Computed values

* cubic perovskite KTaO$_{3}$, -1.5% [001] uniaxial strain: DFT-PBEsol (remark: without LO-TO splitting) ω$_{max}$(Γ) 584 cm⁻¹ [observed: unstrained KTaO3 (Pm-3m): highest zone-centre phonon 543 cm⁻¹ (powder, 300 K, infrared reflectivity)]
* Na2MgRuH6 (Fm-3m): hybrid DFT (HSE06) calculated E$_{g}$ (direct) 2.71 eV
* BaTeO$_{3}$ (P2$_{1}$/m): hybrid DFT (HSE06) calculated E$_{g}$ (direct) 3.89 eV [observed: smallest direct gap 3.8 eV (powder, diffuse reflectance)]
* LiYSbAs (P4/nmm): DFT (r2SCAN) electron-phonon resistivity at 300 K 15.0 μΩ-cm
* ScZrTe$_{2}$ (P6$_{3}$/mmc): DFT (r2SCAN) bulk modulus B 83 GPa
* Eu$_{2}$HBO$_{5}$ (P1): DFT (r2SCAN) volumetric mass density 6.22 g/cm³, energy above the lowest-energy combination of other phases 95 meV atom⁻¹, E$_{coh}$ per atom 5.66 eV/atom
* Na3Bi (P63/mmc): r2SCAN+rVV10 cell volume per atom 27.9 A^3/atom
* MoB$_{2}$ (P6$_{3}$/mmc): DFT (r2SCAN) total magnetic moment per atom 0.00 Bohr magnetons per atom
* Ti$_{5}$AlC$_{3}$H (R3m): r2SCAN with the coupling to phonons r2SCAN Sommerfeld coefficient 13.12 mJ/(mol K²)
* rock-salt BaS (Fm$\bar{3}$m), +1.5% biaxial (111) strain at constant perpendicular cell length: PBE0 calculated energy band gap 3.93 eV [observed: unstrained BaS (Fm-3m): band gap 4.0 eV]
* YAlN2 (P3m1): hybrid DFT (HSE06) calculated energy band gap 3.52 eV
* TiAl (P$\bar{6}$m2): DFT-PBE lowest Γ-point phonon frequency excluding acoustic modes (imaginary reported as negative) 180.0 cm⁻¹